Computed values

Compound; Space group; Case; Method; Remark; Calculated band gap [eV]; experimental value
Zr3N4; C2/m; -; HSE06; -; 1.73; Zr3N4 (phase not stated): band gap = 2.2 eV (approximate value)
RbCu₂H₃; Cmcm, No. 63; -; HSE06; -; 2.72; -
Ni₅Rh₂Zn; Fmmm, No. 69; -; HSE06; -; 0.00; -
ZrVSn; P4/nmm, No. 129; -; HSE06; -; 0.00; -
LiYPtGe; F-43m; -; HSE06; -; 1.08; -
anti-Ruddlesden–Popper Ca₄Bi₂O; -; -; SOGGA11-X; -; 2.83; -
NiNb₂O₆ (nickel(II) niobate); C2/m, No. 12; -; HSE06; -; 3.04; NiNb2O6 (columbite-type orthorhombic, Pbcn): band gap = 2.2 eV
ZnCd3Te4; R3m; -; r²SCAN0; -; 2.51; -
C₆F₄I₂; P2₁/c, No. 14; -; LDA; -; 2.65; -
NaLi2RhCl6; R3; -; HSE06; -; 3.47; -
AgZnSeBr; Pca2₁, No. 29; -; r²SCAN+rVV10; -; 1.69; -
ZnSeO4; Cmcm; -; HSE06; -; 4.24; -
borazine (B₃N₃H₆); -; -; HSE06; -; 6.27; -
Co3Si; P63/mmc; -2.4% uniaxial strain along [0001]; HSE06; -; 0.00; unstrained Co3Si (phase not stated): band gap = 0 eV (metallic, no gap)
TlPm(SeO₄)₂; C2/m, No. 12; -; HSE06; 4f levels left out; 5.43; -
C₁₇H₁₆ClNO; P2₁, No. 4; -; HSE06; -; 3.94; -
Ca2Mg5Au3; Cmc21; -; r²SCAN; -; 0.00; -
Ga (elemental gallium); R-3m, No. 166; biaxially strained by -2.25% in the (0001) plane; HSE06; -; 0.00; unstrained Ga (phase not stated): band gap = 0 eV (a metal, no gap)
In₅GaP₅As; P3m1, No. 156; biaxially strained by +2% in the (11-20) plane; PBEsol+D3(BJ); -; 0.00; -
Mg₂Cd₃TeS₄; I-4m2, No. 119; -; HSE06; -; 1.73; -
GaSbSe; Pm; -; r²SCAN; -; 0.75; -
ordered Zr₀.₆Ti₀.₄S₂; C2/m, No. 12; -; rVV10; -; 0.35; -
Na₃Ag₃Sb₂; R-3m, No. 166; uniaxial strain ε = +2% along [0001]; r²SCAN0; -; 1.65; -
Rb₂SeBr₄; I4/mmm, No. 139; -; evGW0@PBEsol; -; 4.41; -
ZrN; P63/mmc; -; HSE06; -; 0.00; ZrN (NaCl type, Fm-3m): band gap = 0 eV (a metal, no gap)
Cr₃Pd₂; I4/mmm, No. 139; -; r²SCAN+SOC; -; 0.00; -
K₂AgF₃; Immm, No. 71; -; r²SCAN; -; 2.68; -
Hg₂SnSiAs₄; I-4, No. 82; -; HSE06; -; 0.00; -
MnRuRhGe; F-43m, No. 216; -; vdW-DF2; -; 0.00; -
CdCl2-type CoCl2; R-3m; on the r2SCAN+U+rVV10 structure; PBE0; -; 5.00; optical gap = 3.35 eV (single crystal, charge-transfer absorption edge)
Li2AgScBr6; R3; -; HSE06; -; 3.84; -
Ce₂NCl₃; Ibam, No. 72; -; r²SCAN+U; -; 1.96; -